Calculated properties

- PtCu6Zn2 (C2/m): r2SCAN formation enthalpy -0.15 eV per atom
- SrGa2Sb2O7 (R32), (10-11) surface plane: r2SCAN surface energy σ 0.80 J m⁻²
- VCo3 (Pm-3m): r2SCAN + spin-orbit coupling μ_orb of V (spins ∥ a) -0.015 μ_B, μ_orb of Co (spins ∥ a) 0.045 μ_B
- AuIn (Cmcm): r2SCAN 5d-projected electron count per Au site in the occupied bands 9.6, barycentre of the filled part of the Au 5d band referenced to the Fermi energy -4.91 eV, 5s-projected electron count per In site in the occupied bands 1.4, barycentre of the filled part of the In 5s band referenced to the Fermi energy -5.17 eV, 5p-projected electron count per In site in the occupied bands 2.0, barycentre of the filled part of the In 5p band referenced to the Fermi energy -3.89 eV
- SrTiSiO5 (C2/c), point defect Al_Si: r2SCAN with HSE06 band edges zero-phonon line (ZPL) for electron capture at q = 0 3.45 eV, E_rel (e⁻ capture at q = 0) 1.47 eV, mean phonon energy Eph for capture of an electron by the 0 charge state 64 meV, lower bound on the HR factor for electron capture at charge 0 23.2, classical ΔEb for nonradiative electron capture at charge 0 0.66 eV, peak photon energy emitted if electron capture by the 0 charge state is radiative 1.97 eV
- chalcopyrite ZnGeAs2 (I-42d), +3.6% biaxial strain in the (001) plane, other dimensions held: r2SCAN (remark: without LO-TO splitting) ω_max(Γ) 249 cm⁻¹ [experiment: unstrained ZnGeAs2 (I-42d): highest zone-centre phonon 276 cm⁻¹ (room-temperature micro-Raman)]
- Zr2Pd2Ga3 (C2/m): r2SCAN Im ε_inter at ħω = 3 eV 13, Im ε_inter at ħω = 5 eV 10
- HfFe6Ga6 (Immm), neutral Ga vacancy (site 2 of 3), 26-atom cell: PBEsol+DMFT long-time d-shell moment in the paramagnet (maximum over sites) 1.690 μ_B, largest unscreened (instantaneous) d-shell local moment 2.285 μ_B
- Mn5Co (P-62m), +1.5% shear strain between [0001] and [11-20]: r2SCAN electronic density of states near the Fermi level (within about 0.2 eV) 1.204 states/eV per atom, strain energy 1.085 meV atom⁻¹, shear stress 2.165 GPa
- SrLa4Y3Te8 (R-3m): r2SCAN+rVV10 Re εr at 633 nm wavelength -0.53, imaginary part of the dielectric function at 633 nm 3.2
- TiCrMn2 (Fm-3m): r2SCAN reflectance dip wavelength 420 nm, reflectance R(λ_dip) 37 %
- Cu2ZnCl4 (P-42m), on the lattice of Cu2ZnBr4: PBEsol lowest zone-center optical phonon frequency (negative if imaginary) 46.01 cm⁻¹
- Sr3Ge2P4 (P21/c), calculated at 600 K: r2SCAN+rVV10 κ_lat (a axis) 2.2 W/mK, b-direction phonon thermal conductivity kph 2.1 W/mK, c-axis lattice thermal conductivity 2.6 W/mK
- BaCdTe2 (I-4m2): SevenNet-l3i5 (machine-learned potential) lowest zone-center optical phonon frequency (negative if imaginary) 39.14 cm⁻¹
- PdN2F3 (C2/m): HSE06 computed band gap 2.13 eV
- W3NbC2Si2 (P3m1): HSE06 electronic density of states near the Fermi level (within about 0.2 eV) 0.363 states/eV per atom
- NaAu3GeTe4 (P-43m): SevenNet-0 (machine-learned potential) (remark: without LO-TO splitting) ω_max(Γ) 188 cm⁻¹
- Ba3InTc2O9 (P63/mmc): HSE06 computed band gap 0.00 eV
- SnMo2O7 (P21/c): r2SCAN+rVV10 ρ 6.00 g cm⁻³, decomposition energy (negative if stable) 32 meV atom⁻¹, total DOS at the Fermi energy 0.14 per eV per atom
- L12 Mn3Sb: r2SCAN bare Drude plasma energy 3.70 eV, position of the lowest plasmon resonance 16.22 eV, solar absorptance of an opaque sample 48 %, T_vis of a 10 nm film 29 %, average interband dielectric loss factor ε″ over the 800–2500 nm band 30
- Mg3FeO4 (C2/m), start: HSE06: spin-polarised G0W0@HSE06 height of the lowest empty d state above the conduction band bottom from one-shot GW on top of HSE06 0.24 eV
- Sm2AlGe3 (Pnma): r2SCAN ρ 6.85 g cm⁻³
- film of YSb on Si(100): r2SCAN interface energy E_int 0.780 J m⁻²
- Nb2Co (I4/mcm): r2SCAN ⟨q_Bader⟩(Nb) 0.60 e, ⟨q_Bader⟩(Co) -1.20 e
- La2Fe2Ni15 (R-3m): r2SCAN net magnetization 0.63 T, spin polarisation at the Fermi level -63 %
- BaPt3Au2 (P6/mmm): r2SCAN partial DOS of Ba 5d states at EF per eV and Ba atom 0.082, partial DOS of Pt 5d states at EF per eV and Pt atom 0.85, partial DOS of Au 5d states at EF per eV and Au atom 0.29
- Mn2Fe4GeSi (P-4m2): r2SCAN electronic density of states at the Fermi level N(EF) 0.59 per eV per atom
- Y3Ni6Al2 (Im-3m): r2SCAN volume-normalized absorption cross section of a small nanosphere in water (400–700 nm) 19 μm²/μm³, volume-normalized absorption cross section of a small nanosphere in water (700–1350 nm) 4.7 μm²/μm³
- Ba3Y2O6 (I4/mmm): r2SCAN (remark: without LO-TO splitting) ω_max(Γ) 572 cm⁻¹
- VCo (Pm-3m): r2SCAN (remark: without LO-TO splitting) ω_max(Γ) 236 cm⁻¹
- Lu3AlO6 (R-3): r2SCAN constant-volume specific heat capacity at 298 K 0.296 J g⁻¹ K⁻¹
- CsRbSiTeS2 (C2/m): r2SCAN+rVV10 slope of Eg versus pressure -43.3 meV/GPa, computed band-gap deformation potential dE_g/d ln V 0.69 eV, computed derivative of the smallest direct gap with respect to ln V 0.87 eV, bulk modulus 15.9 GPa